At the GGA-PBEsol level, CuIr in P-3m1 shows a minimum optical phonon frequency ω_min at the Γ point (imaginary modes negative) of 78.21 1/cm, a phonon-limited in-plane resistivity ρab at 300 K of 11.54 μΩ cm, a c-axis resistivity due to electron-phonon scattering at 300 K of 10.27 μΩ cm, an electron-phonon coupling constant λ of 0.336 and an electronic MFP λe (T = 300 K) of 7.038 nm.
According to PET-OMat-S (machine-learned potential), intermetallic Ti₂TaRu₃ in No. 123 has a minimum optical phonon frequency ω_min at the Γ point (imaginary modes negative) of 92.36 1/cm.
According to GGA-PBEsol, löllingite (FeAs₂) has a minimum optical phonon frequency ω_min at the Γ point (imaginary modes negative) of 128.5 1/cm, a κl,avg (300 K) of 38.03 W/(m K) and a direction-averaged lattice contribution to the thermal conductivity at 300 K with every element isotopically pure of 38.27 W/(m K).
According to GGA-PBEsol, hcp Re in No. 194 ((0001) biaxial strain, ε = +1.2%) has a minimum optical phonon frequency ω_min at the Γ point (imaginary modes negative) of 96.45 1/cm, a phonon-limited in-plane resistivity ρab at 300 K of 18.67 μΩ cm, a c-axis resistivity due to electron-phonon scattering at 300 K of 12.95 μΩ cm, an electron-phonon coupling constant λ of 0.793 and an electronic MFP λe (T = 300 K) of 4.251 nm. Experimentally, unstrained Re (P63/mmc) has a resistivity of 17.5 μΩ cm (single crystal, in the basal plane, 275 K) and an electron–phonon coupling constant of 0.46 (by McMillan's formula, McMillan formula from Tc and Debye temperature). Experimentally, unstrained Re (hcp, P63/mmc) has a resistivity of 17.63 μΩ cm (single crystal, along c, 300 K).
According to GGA-PBEsol, the hafnium vanadium nitride Hf₃VN₄ in No. 123 has a minimum optical phonon frequency ω_min at the Γ point (imaginary modes negative) of 94.98 1/cm.
At the bond-order (force field) level, zinc-blende GaAs in F-43m (+2.4% uniaxial strain along [110], other dimensions held) shows a minimum optical phonon frequency ω_min at the Γ point (imaginary modes negative) of 296.1 1/cm.
According to GGA-PBEsol, Nb2Hf2C3 in I4/mmm has a minimum optical phonon frequency ω_min at the Γ point (imaginary modes negative) of 160.8 1/cm, a phonon-limited in-plane resistivity ρab at 300 K of 59.02 μΩ cm, a c-axis resistivity due to electron-phonon scattering at 300 K of 38.96 μΩ cm, an electron-phonon coupling constant λ of 0.811 and an electronic MFP λe (T = 300 K) of 2.899 nm.
At the r²SCAN level, rhombohedral YOF in No. 166 shows a minimum optical phonon frequency ω_min at the Γ point (imaginary modes negative) of 137.7 1/cm.
According to r²SCAN+rVV10, Mo2S2SeTe in P3m1 has a minimum optical phonon frequency ω_min at the Γ point (imaginary modes negative) of 16.77 1/cm.
According to PET-OMat-S+D3(BJ) (machine-learned potential), Sb₂S₃ in No. 166 has a minimum optical phonon frequency ω_min at the Γ point (imaginary modes negative) of 52.72 1/cm.
According to GGA-PBEsol, AlB2-type ScB2 in P6/mmm (-1.6% biaxial strain in the (10-10) plane) has a minimum optical phonon frequency ω_min at the Γ point (imaginary modes negative) of 444.3 1/cm, an electron-phonon coupling constant λ of 0.294 and an electronic MFP λe (T = 300 K) of 15.05 nm.
At the GGA-PBEsol level, Ga₂AlNAs₂ in No. 119 ((001) biaxial strain, ε = +1%) shows a minimum optical phonon frequency ω_min at the Γ point (imaginary modes negative) of 72.59 1/cm.
At the PET-OMat-S (machine-learned potential) level, Ti in No. 191 ((0001) biaxial strain, ε = -1%) shows a minimum optical phonon frequency ω_min at the Γ point (imaginary modes negative) of 84.12 1/cm.
According to GGA-PBEsol, hexagonal Na₃Sb ((0001) biaxial strain, ε = +2%) has a minimum optical phonon frequency ω_min at the Γ point (imaginary modes negative) of 43.87 1/cm.
At the GGA-PBEsol level, InGaN2 in P3m1 shows a minimum optical phonon frequency ω_min at the Γ point (imaginary modes negative) of 104.4 1/cm, a κl,avg (300 K) of 79.58 W/(m K), a κL (⊥ c, 300 K) of 85.77 W/(m K), a c-axis κ_lat at 300 K of 67.21 W/(m K) and a direction-averaged lattice contribution to the thermal conductivity at 300 K with every element isotopically pure of 83.21 W/(m K).
According to GGA-PBEsol, BaCa2Sb2 in P-3m1 has a minimum optical phonon frequency ω_min at the Γ point (imaginary modes negative) of 71.60 1/cm, a κl,avg (300 K) of 2.652 W/(m K), a κL (⊥ c, 300 K) of 2.528 W/(m K), a c-axis κ_lat at 300 K of 2.900 W/(m K) and a direction-averaged lattice contribution to the thermal conductivity at 300 K with every element isotopically pure of 2.669 W/(m K).
According to PBE+D3, CuAu-I Ga₀.₅Al₀.₅As has a minimum optical phonon frequency ω_min at the Γ point (imaginary modes negative) of 84.54 1/cm.
At the r²SCAN level, ordered Mg₀.₅Hg₀.₅S in No. 115 shows a minimum optical phonon frequency ω_min at the Γ point (imaginary modes negative) of 51.85 1/cm.
According to DFT-LDA, InBP₂ in No. 115 has a minimum optical phonon frequency ω_min at the Γ point (imaginary modes negative) of 118.6 1/cm.
According to PET-OMAD-S (machine-learned potential), Nb₂CSi in No. 187 has a minimum optical phonon frequency ω_min at the Γ point (imaginary modes negative) of 159.1 1/cm.
At the r²SCAN level, PdPtGe in I-4m2 shows a minimum optical phonon frequency ω_min at the Γ point (imaginary modes negative) of 122.2 1/cm, a phonon-limited in-plane resistivity ρab at 300 K of 7.800 μΩ cm, a c-axis resistivity due to electron-phonon scattering at 300 K of 4.301 μΩ cm, an electron-phonon coupling constant λ of 0.252 and an electronic MFP λe (T = 300 K) of 22.22 nm.
According to GGA-PBEsol, tetragonal LaOCl has a minimum optical phonon frequency ω_min at the Γ point (imaginary modes negative) of 115.3 1/cm.
At the PET-OMAD-S (machine-learned potential) level, the hafnium niobium carbide HfNbC₂ in No. 141 shows a minimum optical phonon frequency ω_min at the Γ point (imaginary modes negative) of 159.7 1/cm.
At the PET-OMat-S (machine-learned potential) level, WVGeSi3 in P4mm shows a minimum optical phonon frequency ω_min at the Γ point (imaginary modes negative) of 140.0 1/cm.
At the PET-OMAD-S (machine-learned potential) level, the vanadium tungsten nitride VW₃N₄ in No. 187 shows a minimum optical phonon frequency ω_min at the Γ point (imaginary modes negative) of 74.10 1/cm.
At the GGA-PBEsol level, PtS in P42/mmc shows a minimum optical phonon frequency ω_min at the Γ point (imaginary modes negative) of 107.7 1/cm, a κl,avg (300 K) of 57.38 W/(m K), a κL (⊥ c, 300 K) of 58.17 W/(m K), a c-axis κ_lat at 300 K of 55.81 W/(m K) and a direction-averaged lattice contribution to the thermal conductivity at 300 K with every element isotopically pure of 59.54 W/(m K).
According to DFT-LDA, the cadmium mercury zinc sulfide CdHgZnS₃ in No. 156 ((0001) biaxial strain, ε = -3.6%) has a minimum optical phonon frequency ω_min at the Γ point (imaginary modes negative) of 26.28 1/cm.
At the r²SCAN level, hexagonal HfB₂ shows a minimum optical phonon frequency ω_min at the Γ point (imaginary modes negative) of 446.5 1/cm, a phonon-limited in-plane resistivity ρab at 300 K of 4.704 μΩ cm, a c-axis resistivity due to electron-phonon scattering at 300 K of 5.688 μΩ cm, an electron-phonon coupling constant λ of 0.135 and an electronic MFP λe (T = 300 K) of 45.95 nm. As measured, it has a resistivity of 10 μΩ cm and a resistivity of 11 μΩ cm.
According to MACE-MPA-0 (machine-learned potential), TiTa2NbSi8 in Pmm2 has a minimum optical phonon frequency ω_min at the Γ point (imaginary modes negative) of 57.96 1/cm.
According to GFN1-xTB (tight binding), Al₃As₂P in No. 156 has a minimum optical phonon frequency ω_min at the Γ point (imaginary modes negative) of 45.73 1/cm.
According to GGA-PBEsol, KInSe2 in I4/mcm has a minimum optical phonon frequency ω_min at the Γ point (imaginary modes negative) of 62.64 1/cm, a direction-averaged optical dielectric constant of 6.140, an αV/3 (300 K) of 27.32 ×10⁻⁶ K⁻¹, a basal-plane linear expansion coefficient α⊥ at 300 K of 33.51 ×10⁻⁶ K⁻¹, a CTE ∥ c at 300 K of 14.94 ×10⁻⁶ K⁻¹ and a mode-averaged Grüneisen parameter at T = 300 K of 1.277.
At the GGA-PBEsol level, the strontium zinc nitride Sr₂ZnN₂ in No. 139 shows a minimum optical phonon frequency ω_min at the Γ point (imaginary modes negative) of 110.2 1/cm, a κl,avg (300 K) of 6.433 W/(m K), a κL (⊥ c, 300 K) of 5.826 W/(m K), a c-axis κ_lat at 300 K of 7.646 W/(m K) and a direction-averaged lattice contribution to the thermal conductivity at 300 K with every element isotopically pure of 6.584 W/(m K).